Simulation summary

Formula & Symmetry & Case & Functional & Remark & Result & experiment \\
\hline
cubic CuCs$_{2}$F$_{6}$ & Fm$\bar{3}$m, No. 225 & - & DFT-PBE & - & density 3.85 g/cm³; cohesive energy 3.32 eV/atom; states at Fermi level 1.10 per eV per atom & - \\
tetragonal MoWPb$_{2}$O$_{8}$ & I$\bar{4}$, No. 82 & biaxial ε$_{∥}$ = -1.5%, (100) plane & optB88-vdW & doubtful & electron effective mass 1.14 m_e & - \\
HfO2: monoclinic HfO2 with 1 O and 1 H added, in charge state +1, structure fcb99f & - & - & PBEsol & - & energy from the start 0.01 eV & - \\
hexagonal WTiN$_{2}$ & P$\bar{6}$m2, No. 187 & - & WC & - & density of states within about 0.2 eV of the Fermi level 0.223 states/eV per atom; mean Fermi velocity 2.398 10⁵ m/s & - \\
rhombohedral BiYI$_{6}$ & R3, No. 146 & - & DFT (r2SCAN) & - & computed least direct gap 3.31 eV & - \\
orthorhombic Au$_{2}$LiPS$_{4}$ & I222, No. 23 & - & r2SCAN+D4 & - & density 4.88 g/cm³; energy above competing phases 104 meV/atom & - \\
trigonal Sn$_{2}$AuRb$_{3}$O$_{3}$ & P$\bar{3}$m1, No. 164 & - & vdW-DF3-opt2 & - & density 5.24 g/cm³; energy above competing phases 26 meV/atom & - \\
tetragonal Al$_{4}$Cu$_{3}$Pt & P4/mmm, No. 123 & biaxial ε$_{∥}$ = +3%, (001) plane & DFT-PBEsol & - & density of states within about 0.2 eV of the Fermi level 0.271 states/eV per atom; mean in-plane stress, positive in tension 3.027 GPa & - \\
tetragonal CoPrSi$_{3}$ & I4mm, No. 107 & - & DFT-PBE & - & shear modulus 70 GPa; Young's modulus 175 GPa & - \\
rock-salt ZrN & Fm-3m & +1% uniaxial strain along [110] & DFT (r2SCAN) & - & volume 12.1 Å³/atom & unstrained ZrN (Fm-3m): volume 11.99 Å³/atom (diffraction) \\
monoclinic FeMgF$_{6}$ & C2, No. 5 & - & r2SCAN+U & the magnetic order is undecided & magnetic moment 0.00 μB/atom & - \\
hexagonal Sn$_{3}$Rh$_{2}$NiGd$_{3}$ & P$\bar{6}$2m, No. 189 & - & DFT (r2SCAN) & - & density 9.67 g/cm³; energy above competing phases -4 meV/atom; cohesive energy 4.98 eV/atom; states at Fermi level 0.51 per eV per atom & - \\